Simulation summary

- Pb15AgTe24 (P1, triclinic): r2SCAN+rVV10 V/N 33 Å^3/atom
- HfN (P-62m, hexagonal): GGA-PBEsol V/N 12 Å^3/atom [experiment: HfN (Fm-3m): volume 11.53 Å³/atom (diffraction)]
- Y5Ge6 (Cmcm): r2SCAN+rVV10 V/N 22 Å^3/atom
- Mg2Hg2SeTe3 (P-4m2): HSE V/N 33 Å^3/atom